With DFT (r2SCAN), we obtain for V2Ni6Pt (C2/m) a volume of 11.4 Å³/atom.
Calculations on TaNb2W5 (Cmmm) with DFT (r2SCAN) yield a volume of 16.6 Å³/atom.
With DFT (r2SCAN), we obtain for BaAu2Al3 (Cmcm) a volume of 21.5 Å³/atom.
With DFT (r2SCAN), we obtain for AlB2As2Sb (Imm2) a volume of 18.0 Å³/atom.
Calculations on La5Co2Pd (I4/mcm) with DFT (r2SCAN) yield a volume of 25.8 Å³/atom.
With DFT (r2SCAN), we obtain for YWO4 (Cmmm) a volume of 13.0 Å³/atom.
With r2SCAN+rVV10, we obtain for GeSb2O5 (Pnma) a volume of 13.4 Å³/atom.
Calculations on ordered Sr0.5Ca0.5Mg2O3 (C2/m) (+0.5% biaxial strain in the (001) plane) with hybrid DFT (HSE06) yield a volume of 11.9 Å³/atom.
With DFT (PBEsol), we obtain for MoAu5 (Cmmm) (remark: not the ground state) a volume of 16.8 Å³/atom.
With PET-OMAD-S+D3(BJ) (machine-learned potential), we obtain for C4H4N8O2 (P2_1/c) (at 6 GPa) a volume of 8.0 Å³/atom. Experimentally, C4H4N8O2 (P21/c) at ambient pressure has a volume of 10.03 Å³/atom (153 K, diffraction).
Calculations on indium arsenate (I4_1/amd) with DFT (r2SCAN) yield a volume of 12.1 Å³/atom.
Calculations on InGeTe2 (P4/mmm) with DFT (r2SCAN) yield a volume of 28.5 Å³/atom.
Calculations on ScHf3N4 (R-3m) with DFT (LDA) yield a volume of 11.1 Å³/atom.
With DFT (r2SCAN), we obtain for BaHfSe3 (I4/mcm) a volume of 27.8 Å³/atom.
Calculations on Li4Ni3Ti3O7(TeO6)(TeO3) (Cm) with DFT (r2SCAN) yield a volume of 10.7 Å³/atom.
Calculations on ordered Mg0.5Hg0.5S (P3m1) with DFT (PBEsol) yield a volume of 24.0 Å³/atom.
With DFT (r2SCAN), we obtain for Ca6GeAsN2 (P4_2/mnm) a volume of 21.6 Å³/atom.
Calculations on Ga7P2As3Sb2 (Cm) with GFN1-xTB (tight binding) yield a volume of 24.9 Å³/atom.
Calculations on Ba2YMnS5 (Cmc2_1) with r2SCAN+rVV10 yield a volume of 25.8 Å³/atom.
Calculations on MoGa6Al7Sb6As7O (P1) with r2SCAN+rVV10 yield a volume of 24.6 Å³/atom.
With DFT (r2SCAN), we obtain for Sc5PtAg4 (P4/mmm) a volume of 19.4 Å³/atom.
Calculations on LaRhNiSnSb (P4/nmm) with PET-OMat-S (machine-learned potential) yield a volume of 20.9 Å³/atom.
With DFT (r2SCAN), we obtain for Ca4La5Ge10 (Cmmm) a volume of 25.6 Å³/atom.
With r2SCAN+rVV10, we obtain for InAlSe3 (C2/m) a volume of 26.5 Å³/atom.
Calculations on Pb4H6Cl10Si4 (P-1) (at 3 GPa) with r2SCAN+D3(BJ) yield a volume of 20.6 Å³/atom.
Calculations on Np(SeO3)2 (P21/c) with r2SCAN+U yield a volume of 14.8 Å³/atom. As measured, it has a volume of 14.45 Å³/atom (296 K, diffraction).
Calculations on zinc blende ZnTe with TM yield a volume of 27.9 Å³/atom. In the lab, it shows a volume of 28.22 Å³/atom (diffraction).
Calculations on Cs3PrTb2S6 (C2/m) with r2SCAN+rVV10 yield a volume of 29.7 Å³/atom.
With DFT (r2SCAN), we obtain for Ti2WAl2 (C2/m) a volume of 15.9 Å³/atom.
With DFT (r2SCAN), we obtain for GaAl4Sb2N3 (C2) a volume of 16.3 Å³/atom.
With DFT (r2SCAN), we obtain for Sr2EuMgSi2O8 (P-1) a volume of 12.8 Å³/atom.
Calculations on Ti3PdO (I4/mcm) with DFT (r2SCAN) yield a volume of 13.7 Å³/atom.